| crystal | symmetry | system | method | remark | result | measured |
|---|---|---|---|---|---|---|
| calcite-type titanium(III) borate | - | - | r2SCAN meta-GGA | - | volume 9.4 Å³/atom | volume = 9.42 Å³/atom (diffraction) |
| Nb3Br8 | R-3m | - | AM05 | it relaxed far from the starting structure | volume 31.9 Å³/atom | volume = 25.64 Å³/atom (diffraction) |
| ZnAl$_2$SnO$_6$ | Cm | NSP calculation | r2SCAN+rVV10 | - | formation energy -2.57 eV/atom | - |
| HfZrIr$_2$Co$_2$Cd$_2$ | P-4m2 | lattice parameters set to HfZrIr$_2$Co$_2$In$_2$ values | PBEsol+DMFT | - | largest lasting moment of a d shell in the paramagnet 0.309 μB; largest instantaneous moment of a d shell 1.466 μB; mass enhancement of the quasiparticles 1.545 | - |
| ZnCd$_2$Se$_3$ | P3m1 | - | HSE06 hybrid DFT | - | lattice constant a 4.233 Å; lattice constant c 20.88 Å; density 5.403 g/cm³; mean distance to the nearest neighbour 2.562 Å; shortest distance from Cd to its first shell of neighbours 2.629 Å; longest distance from Cd to its first shell of neighbours 2.655 Å | - |
| FrPaTe3 | Pm-3m | - | r2SCAN meta-GGA | - | r2SCAN gap without the coupling 0.56 eV | - |
| Sn4SSeTe2 | R3m | +3.6% biaxial strain in the (11-20) plane, other dimensions held | r2SCAN meta-GGA | doubtful: the cells may differ in a second way, such as a distortion that only some of them made, so their differences needn't come from the stated change | lowest optical phonon at the zone centre (negative if imaginary) 23.61 cm⁻¹ | - |
| PdHfSe$_2$ | P2$_1$/c | - | HSE06 hybrid DFT | - | calculated band gap 0.94 eV | - |
| Pb(O$_2$)Br$_2$ | C2/m | - | r2SCAN+rVV10 | - | volume 28.9 Å³/atom | - |
| Cu$_2$CdHfSe$_2$Te$_2$ | Fmm2 | under biaxial strain of +1% in the (001) plane, other dimensions fixed | GGA-PBEsol | - | lowest optical phonon at the zone centre (negative if imaginary) 38.49 cm⁻¹ | - |
| SiH3F | P21/c | +0.75% shear strain between [001] and [010] | HSE06+D3 | - | calculated band gap 7.61 eV | - |
| Au2Ga2Sn | P63/mmc | - | OFR2 | - | formation energy -0.21 eV/atom | - |
| RbAuSe | Pmma | - | r2SCAN+rVV10 shifted to the HSE06 gap | - | refractive index at long wavelengths 2.39; electronic permittivity 5.69; refractive index at 589 nm 2.86; birefringence at long wavelengths 0.763; birefringence at 589 nm 1.664; onset of direct absorption at 1 per μm 2.16 eV | - |
| BiCuSnS$_4$ | Imma | - | r2SCAN meta-GGA | - | field gradient Vzz (Bi) -6.97 ×10²¹ V/m²; field gradient's asymmetry (Bi) 0.57; quadrupole coupling size (Bi) 71.2 MHz; highest NQR line (Bi) 11.5 MHz; field gradient Vzz (Cu) 1.88 ×10²¹ V/m²; field gradient's asymmetry (Cu) 0.44 | - |
| CaRhAl | Pbcm | - | r2SCAN meta-GGA | - | interband ε2 (3 eV) 9.0; interband ε2 (5 eV) 4.5 | - |
| BaAu$_2$Bi$_4$ | P4$_2$/mnm | - | r2SCAN+rVV10 | - | interband ε2 (0.5 eV) 43; interband ε2 (0.75 eV) 24; interband ε2 (1 eV) 32; interband ε2 (1.25 eV) 34; interband ε2 (1.5 eV) 31; interband ε2 (2 eV) 30 | - |
| Ba$_3$Al$_2$Sb$_4$ | Pnnm | - | r2SCAN meta-GGA | - | calculated band gap 0.50 eV | - |
| Rb2Mn3Se4 | Ibam | - | r2SCAN+rVV10 | - | hole mass (along a) 1.6 m_e; hole mass (along b) 3.4 m_e; hole mass (along c) 23 m_e | - |
| Pbcn CaB2O4(001) on I-42d CuInSe2(110) | - | - | r2SCAN+rVV10 with HSE06 band edges | - | valence offset (film less substrate) -2.60 eV; conduction offset (film less substrate) 3.88 eV | - |
| Zr$_2$InN(0001) deposited on ThRh$_3$(111) | - | - | r2SCAN+rVV10 | - | work of separation 4.51 J/m²; shortest distance across 2.57 Å; contact potential 0.689 eV | - |
| KLuMnS$_3$ | Cmcm | - | r2SCAN meta-GGA | - | electron mass (along c) 2.1 m_e; electron mass (along a) 2.5 m_e; electron mass (along b) 20 m_e | - |
| SiS2 | Pna21 | at 600 K | r2SCAN meta-GGA | - | lattice thermal conductivity (a) 3.2 W/(m K); lattice thermal conductivity (b) 2.6 W/(m K); lattice thermal conductivity (c) 3.9 W/(m K) | - |
| GdBiO4 | C2/c | - | r2SCAN meta-GGA | - | bulk over shear modulus 2.35; longitudinal sound speed 4.95 km/s; transverse sound speed 2.58 km/s; mean sound speed 2.88 km/s; Debye temperature 360 K; minimum lattice thermal conductivity 0.99 W/(m K) | - |
| Cs6Ta5ReOCl4F30 | P1 | - | r2SCAN+rVV10 | - | density 4.78 g/cm³; energy above competing phases 38 meV/atom; cohesive energy 5.12 eV/atom | - |
| CrSnIrO$_6$ | P4$_2$nm | - | r2SCAN+U | - | mean on site force constant (Cr) 337 N/m; mean on site force constant (Sn) 389 N/m; mean on site force constant (Ir) 695 N/m; mean on site force constant (O) 257 N/m | - |
| PuTi$_2$O$_6$ | C2/m | - | r2SCAN meta-GGA | - | hole mass (at 11° from c) 0.87 m_e; hole mass (along b) 3.1 m_e; hole mass (at 11° from the normal to the bc plane) 8.8 m_e | - |
| CrNiAs$_2$ | Pnnm | (110)-oriented surface, terminated by 0.25 As (out of As) over As and 2 Cr and, on the other side, terminated by 0.75 As (out of As) over 2 Ni | r2SCAN meta-GGA | - | mean surface energy 1.12 J/m²; mean tensile surface stress averaged over directions 1.3 N/m | - |
| Ba$_2$HfTiO$_6$ | Fm-3m | - | r2SCAN meta-GGA | - | elastic constant (C11) 323 GPa; elastic constant (C12) 103 GPa; elastic constant (C44) 113 GPa | - |
| ScPd$_2$Cu | P4/mmm | - | r2SCAN meta-GGA | - | colour CIELAB (L*) 82; colour CIELAB (a*) 0.00; colour CIELAB (b*) -3; colour CIELAB (C*) 3 | - |
| MnAlB | Cmcm | - | r2SCAN meta-GGA | - | bulk modulus 128 GPa | - |
| lithium fluoride (100) deposited on germanium(111), lattice match 3 | - | - | r2SCAN+rVV10 | - | work of separation 0.262 J/m²; shortest distance across 2.06 Å; interface dipole -1.75 eV | - |
| CaAg$_2$GeSe$_4$ | I222 | electron transport | HSE06 + spin-orbit coupling | - | Seebeck coefficient at 600 K (doping 1e+18 per cm³) -450 μV/K; Seebeck coefficient at 600 K (doping 1e+19 per cm³) -265 μV/K; Seebeck coefficient at 600 K (doping 1e+20 per cm³) -123 μV/K | - |